VTe2 (C2/m): theory against experiment

### Heat capacity at 300 K
| source | value | notes |
|---|---|---|
| r2SCAN+rVV10 | 74.1 J/(K mol VTe2) | calculated |
| experiment | 74.37 J/(mol K) | heat capacity, 298.15 K, calorimetry |

### Volume
| source | value | notes |
|---|---|---|
| r2SCAN+rVV10 | 25.88 Å³/atom | calculated |
| r²SCAN | 27.73 Å³/atom | calculated |
| experiment | 24.47 Å³/atom | diffraction |